Au4Zn3 [R-3, rhombohedral] / r2SCAN meta-GGA / E_f: -0.19 eV/atom
pyrochlore cadmium pyrotantalate / the study of doping limits (r2SCAN, against HSE06's band edges) / n-type doping limit (E_CBM − EF): -0.31 eV / p-type pinning level E_pin − E_VBM: 1.61 eV
CuAs2O6 [P-1] / LC-ωPBE / calculated electronic band gap: 9.51 eV
Cu4NiSi2S7 [P1] / r2SCAN meta-GGA / V/N: 17.4 Å^3/atom; vs measured: Cu4NiSi2S7 (C2): volume 17.69 Å³/atom (diffraction)